{"formula": "BaCa2MgSi2O8", "sg": "P-3m1, No. 164", "xc": "WC", "theoretical VBM–CBM gap [eV]": 4.8}
{"formula": "MgCuZnCdSe4", "sg": "I-4", "case": "at 4 GPa", "xc": "r²SCAN+D4", "theoretical VBM–CBM gap [eV]": 0.0}
{"formula": "TiSe2", "sg": "R-3m", "case": "+2.4% biaxial strain in the (0001) plane", "observed": "unstrained TiSe2 (1T, normal (undistorted) phase, P-3m1): band gap = 0.08 eV (single crystal, ARPES)", "xc": "rev-vdW-DF2", "theoretical VBM–CBM gap [eV]": 0.0}
{"formula": "TlOsO4", "sg": "I41/a, No. 88", "xc": "HSE", "theoretical VBM–CBM gap [eV]": 1.1}